crystal	space group	system	theory	remark	result	experiment
RbNdP₄O₁₂	P2₁/c	-	DFT-r2SCAN	-	V/N 14.1 Å^3/atom	volume = 13.86 Å³/atom (diffraction)
GdP₅	P2₁/m	-	DFT-r2SCAN	-	V/N 20.7 Å^3/atom	volume = 20.33 Å³/atom (diffraction)
C₁₁H₁₄BrNO₂	P1̄	-	r²SCAN+rVV10 shifted to the HSE06 gap	-	n(589 nm) at 54° from the b axis 1.56; principal index of refraction at λ = 589 nm with vibration direction 38° from c 1.83; refractive index for 589 nm light polarised at an angle of 42° to the a-axis 1.89	-
tetragonal LaOF	-	cobalt dopant on a lanthanum site	DD-RSH-CAM	further charges may be stable	transition level (2-/4-) above E_v 7.45 eV; transition level (2-/4-) below E_c 0.60 eV	-